Calculated properties

HSE gives rhombohedral Pb4Te2SeS (R-3m, rhombohedral) a calculated minimum direct energy gap of 0.97 eV. HSE predicts that cubic ordered In0.75Al0.25Sb (P-43m, cubic) has a calculated minimum direct energy gap of 0.84 eV and a calculated electronic band gap Eg with SOC included of 0.60 eV. r²SCAN predicts that orthorhombic CaHoFe2O6 (Pmn21, orthorhombic) (remark: 4f levels left out) has a calculated minimum direct energy gap of 0.57 eV. HSE predicts that orthorhombic Li2GeSe3 (Imm2, orthorhombic) has a calculated minimum direct energy gap of 1.61 eV and a calculated electronic band gap Eg with SOC included of 1.53 eV. GW (G0W0 from r2SCAN) predicts that 4H-tin disulfide has a calculated minimum direct energy gap of 2.63 eV, a quasi-particle pole strength at the valence band top of 0.75, a CBM quasiparticle weight Z of 0.79, a calculated electronic band gap Eg with SOC included of 2.39 eV and a calculated lowest direct bandgap including spin-orbit interaction of 2.63 eV. Measurements on it find a band gap of 2.22 eV (4-layer polytype, optical absorption). Measurements on SnS2 (CdI2 type (C6), P-3m1) find a smallest direct gap of 2.88 eV (direct transition, optical absorption). HSE predicts that BiFeIO6 (P-31c) has a calculated minimum direct energy gap of 1.40 eV and a calculated electronic band gap Eg with SOC included of 1.02 eV. HSE gives thortveitite-type yttrium disilicate a calculated minimum direct energy gap of 6.60 eV. HSE predicts that monoclinic CaFeO2I (C2/m, monoclinic) has a calculated minimum direct energy gap of 2.47 eV and a calculated electronic band gap Eg with SOC included of 2.28 eV. HSE gives triclinic C14H4N4F6 (P-1, triclinic) a calculated minimum direct energy gap of 3.40 eV and a calculated electronic band gap Eg with SOC included of 3.38 eV. r²SCAN predicts that monoclinic Sr2ScTaS6 (P21/c, monoclinic) has a calculated minimum direct energy gap of 1.25 eV and a calculated electronic band gap Eg with SOC included of 1.14 eV. HSE gives monoclinic Cs2Cd3Br8 (C2/m, monoclinic) a calculated minimum direct energy gap of 4.20 eV and a calculated electronic band gap Eg with SOC included of 4.10 eV. HSE gives tetragonal ordered Ba0.5Sr0.5F2 (I41/amd, tetragonal) a calculated minimum direct energy gap of 8.92 eV and a calculated electronic band gap Eg with SOC included of 8.75 eV.